DFT results

vdW-DF3-opt2 run on PbRh (space group P6/mmm, hexagonal) finished: mean atomic volume = 21.1 Å³ per atom; vs experiment: volume 20.61 Å³/atom (diffraction)
HSE06 run on TaRb2F4 (space group Fmmm, orthorhombic) finished: mean atomic volume = 19.2 Å³ per atom
r2SCAN+rVV10 run on Mg2Ni2Sn (space group Immm) finished: mean atomic volume = 16.4 Å³ per atom
PBEsol run on SrRa3Se4 (space group Cmmm, orthorhombic) finished: mean atomic volume = 36.3 Å³ per atom